Crystal & Space group & Case & Theory & Remark & Result & observed \\
\hline
skutterudite cobalt triantimonide & - & - & r2SCAN+rVV10 & - & average volume per atom 22.9 Å3/atom & volume = 23.05 Å³/atom (diffraction) \\
VRu4Ga3 & No. 139 & - & r2SCAN & - & magnetic moment 0.00 μB/atom & - \\
Y3Co2Sn7 & Cmmm & - & r2SCAN & - & Co-site Vzz -0.86 ×10²¹ V/m²; quadrupole asymmetry parameter for cobalt 1; unsigned quadrupole coupling constant (QCC) of Co 8.78 MHz; highest Co NQR frequency 1.68 MHz & - \\
Hf2NiAl8 & No. 123 & - & r2SCAN & metallic, and in good metals electrons carry most of the heat & B/G 1.62; longitudinal wave velocity 6.03 km/s; transverse elastic wave velocity vt 3.51 km/s; average acoustic velocity 3.89 km/s; Debye temperature θD 458 K; minimum lattice thermal conductivity 1.1 W/m-K & - \\
IrPt2Al2 & No. 164 & at 10 GPa & PBEsol & - & lowest ω_opt(Γ) (< 0 if imaginary) 132.7 cm⁻¹ & - \\
RbYbO2 & No. 166 & - & r2SCAN & - & electron effective mass mn* (density of states) 19 m0; effective density of states at the conduction band edge at 300 K 2.1e+21 cm^-3; energy separation to the next conduction band of the same spin 2.49 eV; spin splitting between the conduction band edges 2.55 eV; hole eff. mass 2.6 m0; hole density-of-states effective mass 3.5 m0 & - \\
CoTe2O5 & No. 62 & - & HSE06 & - & magnitude of the largest Co magnetic moment within atomic spheres 2.61 μB & - \\
Ag3AsS3(11-20) [R3c]/PbS(100) [Fm-3m] junction & - & - & r2SCAN+rVV10 & - & ideal work of separation 0.54 J m⁻²; shortest nearest-neighbor distance across the interface 2.46 angstrom; dipole potential step across the interface 0.61 eV & - \\